Computed values

At the r2SCAN with spin-orbit coupling level, magnesium hafnate in R3c, #161 shows a r²SCAN spin-splitting energy ΔE at the VBM of 4 meV, a CB-edge spin splitting Δc from r2SCAN of 41 meV and a valley splitting Δv of the valence band edge at the r²SCAN level of 0.000 meV.
According to r2SCAN+rVV10, Bi3 Cu1 Mg2 Ti3 in P63/mcm, #193 has a ρ_calc of 7.95 g/cc, an energy relative to the most stable decomposition products of 215 meV per atom, a cohesive energy of 3.41 eV atom⁻¹ and a Fermi-level density of states of 0.37 per eV per atom.
According to DFT (r2SCAN), Cd1 Li2 O4 Si1 in I-42m, #121 has a G-modulus of 44 GPa and an elastic modulus of 113 GPa.
At the DFT (PBE) level, B1 rubidium bromide shows a V/N of 43 Å³/atom. Measurements on it find a volume of 40.65 Å³/atom (diffraction).
At the DFT (r2SCAN) level, YBe2Si2 in I4/mmm (no spin) shows a ρ_calc of 3.67 g/cc, a cohesive energy of 4.55 eV atom⁻¹ and a Fermi-level density of states of 0.33 per eV per atom.
According to r2SCAN+rVV10, Ba2 F6 Pd1 in Cmce, #64 has a ρ_calc of 5.68 g/cc, an energy relative to the most stable decomposition products of -4 meV per atom and a cohesive energy of 4.88 eV atom⁻¹.
At the r2SCAN+rVV10 level, I3 Ra5 Sb1 Sn1 in Cm, #8 shows a ρ_calc of 5.91 g/cc, an energy relative to the most stable decomposition products of 21 meV per atom and a cohesive energy of 3.31 eV atom⁻¹.
At the DFT (r2SCAN) level, Cs2CeCl6 in P-3m1 shows a V/N of 33 Å³/atom. Experiment gives it a volume of 32.48 Å³/atom (diffraction).
At the EAM (force field) level, fcc copper (under biaxial strain of -0.8% in the (001) plane) shows a strain energy of 0.572 meV per atom and an average of the two in-plane principal stresses (tension taken as positive) of -0.985 GPa.
According to DFT (PBEsol), Au1 Cd1 Sn1 in F-43m, #216 has an electron-phonon resistivity ρe-ph at 300 K in the lowest-resistivity direction (SOC included) of 8.54 μΩ-cm, a ratio of the largest to the smallest principal resistivity with spin-orbit coupling (SOC) of 1, a Ziman electron-phonon resistivity at 77 K with SOC of 1.77 μΩ-cm, a phonon-limited temperature coefficient of resistivity α (300 K, SOC included) of 0.34 % per K, a Drude scattering time τ at 300 K (with SOC) of 13.5 fs and a ħω_p (PBEsol+SOC) of 6.52 eV.
According to r2SCAN+U, CeMgF6 in R-3 has a V/N of 16 Å³/atom.
At the DFT (r2SCAN) level, Be1 Mn1 Nb1 in Pnma, #62 shows a V/N of 13 Å³/atom.
At the DFT (r2SCAN) level, C1 Ca1 Ga1 in P4/nmm, #129 shows a formation energy of 0.3 eV atom⁻¹.
According to DFT (PBEsol), molybdenum mononitride in P63/mmc, #194 (under biaxial strain of -1% in the (0001) plane) has an electronic density of states near the Fermi level (within about 0.2 eV) of 0.366 states/eV per atom, a strain energy of 4.668 meV per atom and an average of the two in-plane principal stresses (tension taken as positive) of -7.824 GPa.
At the r2SCAN+rVV10 level, Bi1 Br6 Na1 Rb2 in Fm-3m, #225 shows a ρ_calc of 4.09 g/cc, an energy relative to the most stable decomposition products of 38 meV per atom and a cohesive energy of 2.91 eV atom⁻¹.
According to GFN1-xTB (tight binding), In2AlP3 in I-4m2 has a V/N of 25 Å³/atom.
At the DFT (PBEsol) level, C3 Hf1 Ti2 in I4/mmm, #139 shows a ρ_calc of 7.988 g/cc, a nearest-neighbor distance averaged over all atoms of 2.136 Å, a lattice constant a of 3.128 Å, a lattice constant c of 13.19 Å and a mean distance d_avg of the 6 nearest atoms from the Ti site of 2.197 Å.
At the PET-OMat-S (machine-learned potential) level, C2 Si1 Zr1 in R3m, #160 shows a lowest ω_opt(Γ) (< 0 if imaginary) of 137.8 cm-1.
According to DFT (r2SCAN), In1 Li2 O4 Y1 in Imm2, #44 has a formation energy of -2.5 eV atom⁻¹.
At the DFT (r2SCAN) level, Hf2 Mo3 Zn1 in R-3m, #166 shows a ρ_calc of 11.30 g/cc, an energy relative to the most stable decomposition products of 87 meV per atom, a cohesive energy of 5.29 eV atom⁻¹ and a Fermi-level density of states of 1.09 per eV per atom.
According to r2SCAN with independent particles and HSE06's gap, where absorption reaches 1 per μm, Hf1 O6 Sb2 in P3, #143 has an optical absorption edge taken at α = 1 μm⁻¹ of 3.14 eV.
According to DFT (r2SCAN), B2 Ru1 V2 in P4/mbm, #127 has a V/N of 10 Å³/atom.
At the DFT (r2SCAN) level, Gd2CdPb2 in P4/mbm shows a total magnetic moment per atom of 0.0 μB per atom.
According to DFT (PBEsol), Cu2 Na1 in P6/mmm, #191 has a ρ_calc of 4.771 g/cc, a nearest-neighbor distance averaged over all atoms of 2.568 Å, a lattice constant a of 4.101 Å, a lattice constant c of 3.588 Å and a mean distance d_avg of the 12 nearest atoms from the Na site of 2.970 Å.